First-principles data

[PET-MAD-S 1.6 (machine-learned potential)] thorium digermanide (110) surface (space group I4_1/amd, no. 141), 4.3 Å slab: surface energy γ = 0.93 J m-2
[r²SCAN] rock-salt scandium nitride: atomic volume = 11.4 Å3/atom; vs experiment: volume 11.39 Å³/atom (diffraction)
[GGA-PBE] MgScAlO4 (space group P2/m, no. 10): density ρ = 3.45 g/cm³, decomposition energy (negative if stable) = 31 meV atom⁻¹, cohesive energy per atom = 6.17 eV/atom
[r²SCAN+rVV10] NaSn2O2F5 (space group C2/m, no. 12): formation energy = -2.50 eV/atom